{"formula": "Tb2Te4O11", "sg": "C2/c", "case": "at 300 K", "xc": "r²SCAN", "median group velocity v_g of the heat carriers in the direction of maximum thermal conductivity [km s⁻¹]": 2.0, "median τ of heat-carrying phonons along the κ_max direction [ps]": 12}
{"formula": "Zn2(PO4)(OH)", "sg": "P-1", "xc": "r²SCAN", "atomic volume [Å³/atom]": 10.8, "experiment": "volume = 10.82 Å³/atom (diffraction)"}